First-principles data

HSE06 predicts that ErMoO4Br (space group P-1) (remark: 4f levels left out) has a computed band gap of 3.0 eV. RPA+ on r2SCAN's orbitals gives Br diffusing interstitially in zincblende ZnS (q=-1) (remark: this method missed its lab check) an activation energy for 3D migration of 0.39 eV. r2SCAN predicts that NbMnFeGe (space group F-43m) has an average Nb Bader charge of 0.73 e, an average Mn Bader charge of 0.03 e, an average Fe Bader charge of -0.15 e and an average Ge Bader charge of -0.61 e. HSE06 gives Cu2Te2O5Br2 (space group P-4) a largest magnitude of the magnetisation integrated over one Cu-centred atomic sphere of 0.71 μB. Experiment gives it an ordered moment of 0.395 μB (single crystal, for Cu, 2 K, single-crystal neutron diffraction). r2SCAN with hybrid band edges gives the a-Y0.8Si0.2O1.6–WSe2 monolayer interface (remark: a learned potential made the glass; this method failed its lab check) a conduction band offset (insulator relative to the semiconductor) of 2.664 eV and a valence band offset (barrier for holes) of 1.844 eV. r2SCAN predicts that orthorhombic ZrRuP has a K0 of 221 GPa. r2SCAN+rVV10 gives K2GeSe4 (space group P2_1/c) a formation energy of -0.9 eV per atom. r2SCAN+rVV10 predicts that Cs2ZnCl4 (space group Pnma) has a mean on-site force constant Φii of Cs of 27 N/m, a mean on-site force constant Φii of Zn of 138 N/m and a mean on-site force constant Φii of Cl of 62 N/m. r2SCAN gives Mn11Ge8 (space group Pnma) a net magnetic moment μ of 1.7 μB per atom. Experimentally, Mn11Ge8 (Pnma) has a saturation moment per atom of 0.029 μB (Mn11Cr8 type, ferromagnetic state above 150 K). PBEsol predicts that Mn2Pt10AsP (space group I4/mmm) has a K0 of 233 GPa. r2SCAN+DMFT at 600 K with a fixed double counting, paramagnetic predicts that Ti4MoCo (space group Cmmm) has an energy gap from paramagnetic DMFT of 0.0 eV, a DMFT mass enhancement of 1.19, a Sommerfeld coefficient γ per formula unit from DMFT of 26.8 mJ/(mol K²), a largest equal-time local moment ⟨m_z²⟩^(1/2) from dynamical mean-field theory (DMFT) of 1.66 μB and a maximum persistent local magnetic moment along one axis in the paramagnetic state (DMFT) of 0.19 μB. r2SCAN+rVV10 gives Cr(110) deposited on Mo2C(111) a work of separation of 3.57 J m-2, an interfacial work of adhesion (bounded above by 2γ of the metal) of 3.57 J m-2, an equilibrium contact angle of 82.0 degrees and a metal–substrate distance of 1.22 Å. r2SCAN+U+rVV10 gives FeBr2 (space group C2/m) an intralayer electron effective mass of 1.3 m_0, a conduction-band density-of-states effective mass of 3.5 m_0, a 300 K effective density of conduction-band states NC of 1.7e+20 cm^-3, a CB1–CB2 separation within the CBM spin channel of 0.88 eV, a valence-band hole effective mass of 3.6 m_0 and an in-plane hole mass of 2.5 m_0. r2SCAN predicts that Ce3ThU2N6 (space group C2/m) has an atomic volume of 16 A^3/atom. r2SCAN predicts that Y5Rh2Ag (space group I4/mcm) has a Rh-site Vzz of -5.35 ×10²¹ V/m², an EFG asymmetry parameter η at the Rh site of 0.39, an Ag-site Vzz of -1.40 ×10²¹ V/m² and an EFG asymmetry parameter η at the Ag site of 0.00. PBEsol gives HgGa2SSe3 (space group P1) an atomic volume of 25 A^3/atom. r2SCAN+rVV10 gives V3WTe7Se (space group R3m) a W-site Vzz of -20.4 ×10²¹ V/m², an EFG asymmetry parameter η at the W site of 0.00, a Se-site Vzz of -4.13 ×10²¹ V/m² and an EFG asymmetry parameter η at the Se site of 0.00. HSE06 with spin–orbit coupling gives ZnS0.125Se0.875/Zn0.8125Cd0.1875Se on GaAs(001) a conduction band offset of the second layer with respect to the first layer of -0.208 eV, a valence band offset of the first layer with respect to the second layer of -0.086 eV, a computed Eg(first layer) of 2.362 eV and a computed Eg(second layer) of 2.067 eV. r2SCAN with HSE06 band edges predicts that Zr substituting for Sc in KScO2 (space group R-3m) (remark: further charges may be stable) has a (+1/0) thermodynamic transition level above the valence band edge of 4.69 eV and a donor ionization energy (+1/0) of 0.67 eV. r2SCAN gives Ca2Au3Zn6 (space group P-62m) a N(EF) of 0.35 per eV per atom. r2SCAN predicts that Ir4Ag2B3 (space group Amm2) has a shear modulus G of 86.8 GPa, a Young's modulus of 230 GPa, a negative ratio of transverse to axial strain of 0.33, a volumetric mass density of 15 g/cc, a B of 215 GPa and a universal elastic anisotropy index of 0.91. r2SCAN+rVV10 gives HgIn2Se4 (space group Fd-3m) an atomic volume of 27 A^3/atom. As measured, HgIn2Se4 (I-4) has a volume of 28.00 Å³/atom (diffraction). r2SCAN gives BaPd2Au3 (space group P6/mmm) a volumetric mass density of 12.50 g/cc, a formation energy with respect to competing phases of -12 meV per atom, an atomisation energy per atom of 3.97 eV per atom and a D(EF) of 0.26 per eV per atom. r2SCAN with HSE06 band edges predicts that the AlSi/a-HfSiO4 interface (remark: a learned potential made the glass; doubtful) has a p-type SBH of 4.872 eV.